DFT results

LAK run on SSb2Sn2Te4 (P-3m1) (remark: doubtful: it includes the strain energy of another functional's geometry) finished: enthalpy of formation = -0.10 eV/atom
PBEsol run on CaMg2BiAs (P3m1) (remark: without LO-TO splitting) finished: highest Γ-point phonon frequency = 259 cm-1
r²SCAN+rVV10 with HSE06 band edges run on Zn3Mo2O9 (001) (P2_1/m)/InSe (0001) (P-6m2) interface finished: valence band step from InSe to Zn3Mo2O9 = -1.48 eV, conduction band step from InSe to Zn3Mo2O9 = 1.83 eV
BEEF-vdW run on intermetallic SrLa2Cu6 (P6/mmm), (10-10) face, 12.8 Å slab (remark: doubtful: it includes the strain energy of another functional's geometry) finished: surface energy per unit area = 1.06 J/m2
r²SCAN+U run on Cu3(PO4)2·H2O (C2/c) finished: number of electrons in occupied 2p states per O atom = 5.1, occupied O 2p band center relative to the valence band maximum = -3.32 eV
r²SCAN+U+rVV10 run on Co5O12Te3 (P3) finished: density = 5.68 g/cc, energy relative to the most stable decomposition products = 35 meV/atom
r2SCAN run on ZnAl2GeN4 (I-42m) finished: vibrational free energy F_vib at T = 50 K = 88 meV/atom, vibrational free energy F_vib at T = 100 K = 88 meV/atom, vibrational free energy F_vib at T = 200 K = 82 meV/atom, vibrational free energy F_vib at T = 298 K = 72 meV/atom, vibrational free energy F_vib at T = 600 K = 8 meV/atom, vibrational free energy F_vib at T = 1000 K = -130 meV/atom
HSE06 + spin-orbit coupling run on strontium bismuth fluoride (Sr5Bi3F) (I4/mcm) finished: intrinsic σ/τ along the a axis at 300 K = 0.38 ×10¹⁸ per Ω m s, intrinsic σ/τ along the a axis at 600 K = 1.0 ×10¹⁸ per Ω m s, intrinsic σ/τ along the a axis at 900 K = 2.1 ×10¹⁸ per Ω m s, ratio of c-axis electrical conductivity to relaxation time at 300 K without doping = 0.14 ×10¹⁸ per Ω m s, ratio of c-axis electrical conductivity to relaxation time at 600 K without doping = 0.57 ×10¹⁸ per Ω m s, ratio of c-axis electrical conductivity to relaxation time at 900 K without doping = 1.2 ×10¹⁸ per Ω m s
r2SCAN run on intermetallic Zr2Fe3Al (R-3m) finished: modulus of rigidity = 73.3 GPa, Young's modulus (Y) = 185 GPa, Poisson's ratio = 0.26, density = 6.81 g/cc, hydrostatic bulk modulus = 130 GPa, universal anisotropic index = 0.18
HSE06 run on amorphous Y40O60, beryllium-on-yttrium substitution (remark: this method failed its lab check; a learned potential made the glass) finished: σ[ε(0/-1)] over sites, level referenced to the VBM = 0.19 eV
r2SCAN run on intermetallic Ca3Pd5Al6 (Pmmn) finished: enthalpy of formation = -0.76 eV/atom
HSE06 run on chromium uranium vanadium oxide (Cr2UVO8) (Cmmm) finished: size of the largest magnetic moment inside any chromium atomic sphere = 2.44 μ_B, size of the largest magnetic moment inside any vanadium atomic sphere = 0.86 μ_B, size of the largest magnetic moment inside any uranium atomic sphere = 0.13 μ_B
SevenNet-l3i5+D3(BJ) (machine-learned potential) run on InS3Sb (C2/m), two-dimensional crystal, 2L finished: energy of cleavage = 0.35 J/m2
r2SCAN run on Sr2Cu3Al6 (P-62m) finished: minimum copper–aluminum bond distance d_min = 2.44 angstrom, minimum strontium–copper bond distance d_min = 3.24 angstrom
optB88-vdW run on barium lead oxide (BaPbO3) (R-3) finished: volume per atom = 17.8 A^3/atom [experiment: BaPbO3 (C2/m): volume 15.47 Å³/atom (diffraction)]
r2SCAN run on intermetallic Ta4Mn5CoAl2 (C2/m) finished: density = 10.87 g/cc, energy relative to the most stable decomposition products = 15 meV/atom, cohesive energy of the solid = 5.21 eV/atom, total DOS at the Fermi energy = 0.47 per eV per atom